Formula	Symmetry	Case	Method	Remark	Volume [Å³/atom]	lab value
orthorhombic V₄Hf₂AsP	Amm2	superlattice with 1/1 periodicity	PET-MAD-S 1.6 (machine-learned potential)	-	15.3	-
monoclinic NbBaP₂O₈	C2/m	+1.5% uniaxial strain parallel to [100]	r2SCAN meta-GGA	-	14.8	-
Au2BrI	P-421m	at 0.5 GPa	r2SCAN+D3(BJ)	-	29.1	-
monoclinic Zn₂HgCdS₄	Cm	-	r2SCAN meta-GGA	-	22.5	-
orthorhombic TiHf₂O₆	Pbcn	-	r2SCAN meta-GGA	-	11.4	-
monoclinic NbV₂TiO₈	P2/m	-	GGA-PBEsol	-	10.5	-
rhombohedral SnPbSc₂O₆	R3̄	-	r2SCAN meta-GGA	-	14.1	-
monoclinic AuPdSr₄	C2/c	-	r2SCAN+rVV10	-	39.5	-
hexagonal Y₂La₃Ge₃	P6₃/mcm	-	r2SCAN meta-GGA	-	28.4	-
triclinic C₁₆H₄Cl₄N₄	P1̄	biaxially strained by +1% in the (001) plane	r2SCAN+D3(BJ)	-	12.6	unstrained C16H4Cl4N4 (P-1): volume = 12.89 Å³/atom (296 K, diffraction)
rhombohedral Cd₃Mg₂Te₅	R3̄m	-	OFR2	-	26.6	-
tetragonal Al₄MgSiP₆	P4̄2₁m	-	r2SCAN meta-GGA	-	20.6	-
tetragonal ZrS	I4₁md	-	CHGNet 0.3.0 (machine-learned potential)	-	18.2	ZrS (P4/nmm): volume = 19.88 Å³/atom (diffraction)
hexagonal GaNiTa	P6̄2m	biaxially strained by -2% in the (0001) plane	r2SCAN meta-GGA	-	13.8	-
cubic InHfRu₂	Fm3̄m	-	r2SCAN meta-GGA	-	16.6	-
B2 AlIr	-	-	HSE06 hybrid DFT	-	13.3	-
Al4NPAs2	P-42m	+1% biaxial strain in the (001) plane	TM	-	18.4	-
MoNiCuAl	F-43m	-	DFT-LDA	doubtful	12.5	-
orthorhombic CoHoO₃	Pnma	-	HSE06 hybrid DFT	-	10.0	volume = 10.27 Å³/atom (diffraction)
RuO2	C2/m	-	MACE-MPA-0 (machine-learned potential)	-	11.6	RuO2 (P42/mnm): volume = 10.45 Å³/atom (diffraction)
rhombohedral PbHfSr₂O₆	R3	-	GGA-PBEsol	-	14.1	-
monoclinic PuZnCa₂O₆	P2₁/c	-	r2SCAN+U	-	12.7	-
orthorhombic Ca₂SiSe₄	Cmmm	-	GGA-PBEsol	-	26.6	-
tetragonal AuRb₅O₂Te	P4/mmm	-	MACE-MPA-0 (machine-learned potential)	-	34.5	-
tetragonal PtMn₃N	P4̄m2	-	SevenNet-0 (machine-learned potential)	doubtful	12.3	PtMn3N (Pm-3m): volume = 12.53 Å³/atom (diffraction)
YNiO(BO3)	Pnma	-	r2SCAN+U	-	11.3	-
orthorhombic Zn₂Au₃Ca	Cmcm	-	r2SCAN meta-GGA	-	20.1	-
orthorhombic AlScY₂	Imm2	-	r2SCAN meta-GGA	-	26.3	-
triclinic FeCu₅O₈	P1̄	-	r2SCAN+U	-	11.0	-
Na2U2SiO8F2	I41/amd	-	r2SCAN meta-GGA	-	14.9	volume = 14.85 Å³/atom (diffraction)
Cu4(PO4)3	P-1	-	r2SCAN meta-GGA	-	12.3	-
tetragonal VZnAgO₄	I4̄	biaxially strained by +0.8% in the (100) plane	r2SCAN+rVV10	-	15.0	-